First-principles data

Q: What does PBE give for trigonal ordered Cd0.5Zn0.5S0.5Se0.5 (space group P3m1, No. 156)?
A: The theoretical Eg is 0.6 eV.
As measured, Cd0.5Zn0.5S0.5Se0.5 (wurtzite, P63mc) has a band gap of 2.45 eV (film, 300 K, optical transmission).

Task: estimate the r²SCAN+U result for tetragonal F6 K2 Mn1 Na1 (space group I4/mmm, No. 139).
Answer: theoretical direct gap Eg^dir 1.73 eV

Q: What does r2SCAN give for MgHfH6 (space group R3)?
A: The atomic volume is 7 Å^3/atom.

Q: What does r2SCAN give for cubic Co1 Fe3 Rh4 (space group Im-3m, No. 229)?
A: The ΔEf is -0.2 eV atom⁻¹.

Q: What does the learned potential PET-MAD, at its own relaxed structure and not DFT's give for monoclinic Ag4 O7 P2 (space group C2, No. 5)?
A: The MLIP-relaxed volume is 13.81 Å^3/atom, the E_f (MLIP energies, MLIP-relaxed geometries) is -1.400 eV atom⁻¹ and the formation energy with respect to competing phases, with relaxations and energies from the same ML interatomic potential is 10 meV per atom.
When Ag4 O7 P2 (phase not stated) is measured, the formation enthalpy is -453 kcal/mol (298 K).

Q: What does PBEsol give for hexagonal ordered Si0.5Ge0.5 (space group P-6m2, No. 187) (-2.4% equibiaxial strain in (10-10))?
A: The transverse sound velocity vt of the polycrystalline aggregate is 3.590 km s⁻¹ and the elastic-constant Debye temperature TD is 434.5 K.

Q: What does PBEsol give for bcc Na (strained +4.5% in shear between [110] and [001])?
A: The ρ(300 K) is 4 micro-ohm cm.
As measured, unstrained Na (bcc, Im-3m) has a resistivity of 4.6 μΩ cm (293 K).

Q: What does PBE+U give for orthorhombic Li1 O3 Rb1 V1 (space group Cmcm, No. 63)?
A: The atomic volume is 16 Å^3/atom.

Q: What does PBEsol+DMFT at 600 K, paramagnetic give for monoclinic Cd2 Fe1 O4 (space group P2_1/c, No. 14) (double counting: following, kelvin: 600)?
A: The Eg (DMFT, paramagnetic) is 1.2 eV, the DMFT long-time local moment along one axis in the paramagnetic state, maximum over sites is 3.9 μ_B and the largest equal-time local moment ⟨m_z²⟩^(1/2) from dynamical mean-field theory (DMFT) is 4.01 μ_B.

Q: What does LAK give for trigonal P2 Sr1 Zn2 (space group P-3m1, No. 164)?
A: The mass per unit volume is 4.40 g cm⁻³ and the decomposition energy (negative if stable) is -104 meV per atom.

Task: estimate the PBE result for tetragonal As3 Ga2 In1(100) (space group I-4m2, No. 119) (film 4.2 angstroms in thickness).
Answer: theoretical Eg 1.2 eV

Q: What does r²SCAN+rVV10 give for Pt(111)?
A: The specific surface energy is 2.1 J/m2.
In experiments on Pt (Fm-3m), the mean surface energy is 2.28 J/m² (polycrystal).